First-principles data

DFT-PBEsol run on Mo2V (I4/mmm) finished: entropy at 298.15 K = 78.60 J/(mol K)
DFT-r2SCAN run on NiZrSi4 (R-3m) finished: entropy at 298.15 K = 135.36 J/(mol K)
DFT-PBEsol run on AgBaP (P6_3/mmc) finished: entropy at 298.15 K = 120.96 J/(mol K)
DFT-PBEsol run on AlInSb2 (P3m1) finished: entropy at 298.15 K = 156.56 J/(mol K)
DFT-r2SCAN run on CdCaO2 (R-3m) finished: entropy at 298.15 K = 93.24 J/(mol K)
DFT-r2SCAN run on CaO (calcia) (P6_3/mmc) finished: entropy at 298.15 K = 39.48 J/(mol K); vs experiment: CaO (cubic, Fm-3m): standard entropy 9.5 cal/(mol K)
DFT-PBEsol run on delafossite CoPtO2 finished: entropy at 298.15 K = 67.72 J/(mol K)
PET-OMAD-S (machine-learned potential) run on BaS (barium sulphide) (P6_3/mmc) finished: entropy at 298.15 K = 79.82 J/(mol K); vs experiment: BaS (Fm-3m): standard entropy 78.4 J/(mol K) (298.15 K, low-temperature calorimetry)
DFT-PBEsol run on ScYP2 (R-3m) finished: entropy at 298.15 K = 102.00 J/(mol K)
DFT-r2SCAN run on Al3As2Sb (P3m1) finished: entropy at 298.15 K = 171.84 J/(mol K)
PET-OMAD-S (machine-learned potential) run on delafossite silver aluminum oxide (AgAlO2) (R-3m), at 3 GPa finished: entropy at 298.15 K = 70.36 J/(mol K)
DFT-r2SCAN run on Ti2S (P-3m1) finished: entropy at 298.15 K = 70.92 J/(mol K)
DFT-r2SCAN run on Ag2MgTe2 (P-3m1) finished: entropy at 298.15 K = 232.55 J/(mol K)
PET-OMAD-S (machine-learned potential) run on hexagonal close-packed barium metal (Ba) finished: entropy at 298.15 K = 63.89 J/(mol K); vs experiment: Ba (bcc, Im-3m): standard entropy 62.8 J/(mol K) (298 K)
DFT-PBEsol run on Sc2SbTe (P4/mmm) finished: entropy at 298.15 K = 147.08 J/(mol K)
PET-OMAD-S (machine-learned potential) run on AgScS2 (P-42_1m) finished: entropy at 298.15 K = 128.40 J/(mol K)
DFT-PBEsol run on CuCaN (P4_2/mmc) finished: entropy at 298.15 K = 77.40 J/(mol K)
DFT-PBEsol run on HfO2 (hafnium dioxide) (P4_2/nmc) finished: entropy at 298.15 K = 60.78 J/(mol K); vs experiment: HfO2 (phase not stated): standard entropy 14.18 cal/(mol K) (298 K)
DFT-PBEsol run on Mg2CaSbAs (P3m1) finished: entropy at 298.15 K = 167.80 J/(mol K)
DFT-r2SCAN run on SrO (strontia) (P6_3/mmc) finished: entropy at 298.15 K = 53.50 J/(mol K); vs experiment: SrO (Fm-3m): standard entropy 54.4 J/(mol K) (298.15 K, evaluated compilation)
DFT-PBEsol run on AgScTe2 (P-3m1) finished: entropy at 298.15 K = 176.60 J/(mol K)
DFT-r2SCAN run on Bi2O2Se (bismuth oxyselenide) (I4/mmm), at 10 GPa finished: entropy at 298.15 K = 153.10 J/(mol K); vs experiment: Bi2O2Se (I4/mmm): standard entropy 180 J/(mol K) (at 298 K, from decomposition pressures)
PET-OMAD-S (machine-learned potential) run on TlSiP (R3m) finished: entropy at 298.15 K = 97.62 J/(mol K)
DFT-PBEsol run on ZrO2 (P42/nmc), at 10 GPa finished: entropy at 298.15 K = 49.80 J/(mol K); vs experiment: ZrO2 (phase not stated) at ambient pressure: standard entropy 50.36 J/(mol K) (298 K)